| Compound | Symmetry | Case | Functional | Remark | Result | measured |
|---|---|---|---|---|---|---|
| Cu2MoO4 | Fddd | mobile holes (h⁺) | HSE06+SOC | - | highest power factor over relaxation time (300 K) 4.9 ×10¹⁰ W/(m K² s); highest power factor over relaxation time (600 K) 12 ×10¹⁰ W/(m K² s); highest power factor over relaxation time (900 K) 19 ×10¹⁰ W/(m K² s) | - |
| Ba2PdCu | R3m | - | r²SCAN with the coupling to phonons | - | Sommerfeld coefficient γ in r2SCAN 11.92 mJ/(mol K²) | - |
| ilmenite-type MgGeO3 | R-3 | -0.5% uniaxial strain along [0001] | PBEsol | - | computed smallest direct gap 4.051 eV | unstrained MgGeO3 (Pbca): optical gap 5.68 eV (polycrystal, 295 K, diffuse reflectance) |
| K2GeBr4 | Fdd2 | - | r²SCAN+rVV10 | - | quadrupole coupling size (Ge) 38.7 MHz; highest NQR line (Ge) 6.24 MHz | - |
| HgNbSe3 | P1 | - | r²SCAN+rVV10 | - | volume 24.9 Å³/atom | - |
| ZrVTe4 | P2/m | sheet, 1 layer | r²SCAN+D3(BJ) | - | largest spin moment on one atom 1.815 μB | - |
| amorphous TeO2 | - | V on Te's site | HSE06 | this method failed its lab check; a learned potential made the glass | standard deviation over sites of the transition level above valence band (+1/0) 0.47 eV; standard deviation over sites of the transition level above valence band (0/-1) 0.25 eV | - |
| VCu8 | I4/mmm | at the lattice parameters of VRh8 | HISS | - | magnetic moment 0.41 μB/atom | - |
| LiCaVO4 | Cmcm | - | r2SCAN | - | formation energy -2.88 eV/atom | - |
| Co2FeSi | Fm-3m | - | PBEsol | - | plasma energy (carriers by spin, majority) 5.9 eV; states at Fermi level (carriers by spin, majority) 0.18 per eV per atom; electron phonon coupling lambda (carriers by spin, majority) 0.21; transport electron phonon coupling (carriers by spin, majority) 0.24; plasma energy (carriers by spin, minority) 1.9 eV; electron phonon coupling lambda (carriers by spin, minority) 0.94 | - |
| Ca2AuSn3 | Fmmm | - | r2SCAN | - | mean Bader charge (Ca) 1.43 e; mean Bader charge (Au) -1.16 e; mean Bader charge (Sn) -0.57 e | - |
| GaTa4Te4Se4 | F-43m | - | r²SCAN+rVV10 | - | magnetisation 0.033 T | - |
| KZnPuS3 | Cmcm | - | r²SCAN+rVV10 | - | hole mass (along c) 0.66 m_e; hole mass (along a) 2.9 m_e | - |
| SrPdP2O7 | Imma | mobile electrons | r²SCAN+SOC | The undoped crystal's own electrons and holes change the coefficient by 10 μV/K or more up to 10¹⁸ per cm³ at 600 K and up to 10²⁰ at 900 K, and the second set's often at heavier doping and lower temperature too. Those values, of which some even have their sign reversed, hang on the gap, and on giving electrons and holes the same relaxation time. r2SCAN usually makes a gap too narrow. HSE06 gives these bands a gap of 2.55 eV; The electrons are so heavy that they may hop rather than move in bands, which the calculation assumes | highest power factor over relaxation time (300 K) 5.8 ×10¹⁰ W/(m K² s); highest power factor over relaxation time (600 K) 6.3 ×10¹⁰ W/(m K² s); highest power factor over relaxation time (900 K) 5.8 ×10¹⁰ W/(m K² s) | - |
| Ta2V3N5 | P-6m2 | - | SevenNet-l3i5 (machine-learned potential) | - | volume 9.8 Å³/atom | - |
| RePt3O6 | Cmmm | on the lattice of MnPt3O6 | PBEsol | - | computed band gap 0.00 eV | - |
| MgMnVO3 | P3m1 | - | r2SCAN | - | shear modulus 86 GPa; Young's modulus 222 GPa | - |
| Zr2Ru5InSi2 | P4/mbm | - | r2SCAN | - | states at the Fermi level 0.38 per eV per atom | - |
| HoCr2Al20 | Fd-3m | - | r2SCAN | metallic, and in good metals electrons carry most of the heat | bulk over shear modulus 1.61; longitudinal sound speed 6.81 km/s; transverse sound speed 3.97 km/s; mean sound speed 4.40 km/s; Debye temperature 520 K; minimum lattice thermal conductivity 1.3 W/(m K) | - |
| Ir2HfSi | Pnma | - | r2SCAN | - | shear modulus 92 GPa; Young's modulus 246 GPa | - |
| Ca2ZrSnO6 | R3 | holes | r²SCAN+SOC | The holes are so heavy that they may hop rather than move in bands, which the calculation assumes | Seebeck coefficient at 600 K (doping 1e+18 per cm³) 879 μV/K; Seebeck coefficient at 600 K (doping 1e+19 per cm³) 681 μV/K; Seebeck coefficient at 600 K (doping 1e+20 per cm³) 482 μV/K; Seebeck coefficient at 600 K (doping 1e+21 per cm³) 285 μV/K | - |
| Rb2NaLiSe2 | Ibam | - | r²SCAN+rVV10 | - | electron effective mass 0.28 m_e | - |
| CaY4Bi5 | Immm | - | r²SCAN+rVV10 | metallic, and in good metals electrons carry most of the heat | bulk over shear modulus 1.94; longitudinal sound speed 3.48 km/s; transverse sound speed 1.92 km/s; mean sound speed 2.14 km/s; Debye temperature 202 K; minimum lattice thermal conductivity 0.41 W/(m K) | - |
| ilmenite CoTiO3 | - | - | revPBE | - | formation energy -1.95 eV/atom | formation enthalpy -1207.5 kJ/mol (trigonal, 298 K) |
| Ca3Cu4Ge4 | Immm | - | r2SCAN | - | absorption of a small sphere in water (400 to 700 nm) 23 μm²/μm³; absorption of a small sphere in water (700 to 1350 nm) 10 μm²/μm³ | - |
| VCrN | P-31m | - | r2SCAN | - | density of states within about 0.4 eV of the Fermi level 0.874 states/eV per atom | - |
| LiTlHgS2 | C2/m | - | r²SCAN+SOC | - | valence spin splitting 0.00 meV; valence spin splitting coefficient α 0.00 eV Å; conduction spin splitting 0.00 meV; conduction spin splitting coefficient α 0.00 eV Å | - |
| AgPb2PaS5 | Cmc21 | - | r²SCAN shifted to the HSE06 gap+SOC | - | computed onset above band gap 0.39 eV; onset of direct absorption at 10 per μm 2.70 eV; direct absorption at 589 nm 0.57 per μm; efficiency of an ideal solar cell 0.5 μm thick by direct absorption 15.2 % | - |
| Ho3TaO7 | C222_1 | - | r2SCAN | - | mean longitudinal polar phonon 71 meV | - |
| MoCoIr2 | Ama2 | - | r2SCAN | - | computed band gap 0.00 eV | - |
| Sr2MgAl | Fm-3m | - | r2SCAN | - | volume 33.2 Å³/atom | - |
| VIrNi | P6_3/mmc | - | r2SCAN | - | lowest optical phonon at the zone centre (negative if imaginary) 62.43 cm⁻¹ | - |